First-principles data

- Sn2SeSO10 (C2), at 1.5 gigapascals: DD-r²SCANH computed smallest direct gap 6.110 eV
- AgAuAl2O4 (P-6m2), at 10 gigapascals: LDA computed smallest direct gap 1.670 eV
- Pb4SnSe2Te3 (R3m): LDA computed smallest direct gap 0.388 eV
- CaZrN2 (R-3m), at 1.5 gigapascals: LC-ωPBE computed smallest direct gap 7.256 eV
- Cu2InGaS4 (I-4), -1.5% uniaxial strain along [110]: LDA computed smallest direct gap 0.343 eV
- rhombohedral LAO, +2.25% shear, axes [1-100] and [11-20]: QSGW computed smallest direct gap 6.149 eV; vs measured: unstrained LaAlO3 (R-3c): band gap 5.6 eV (single crystal, optical measurement)
- aluminum monoxycarbide (I-42d), +2% axial strain in the [100] direction: PBEsol computed smallest direct gap 2.096 eV
- GeSi3 (R3m): HSE06 computed smallest direct gap 1.859 eV
- Mg8SeTe7 (Fmm2), -1.5% biaxial strain in the (100) plane: DD-RSH-CAM computed smallest direct gap 3.530 eV
- antimony selenobromide (P63mc): PBEsol+D3 computed smallest direct gap 0.799 eV
- ordered In0.4Ga0.4Al0.2As (R3m), keeping the In2Ga2AlP5 lattice: sX-LDA computed smallest direct gap 1.003 eV
- ordered Ge1.5Si1.5N4 (R3): DD-r²SCANH computed smallest direct gap 5.310 eV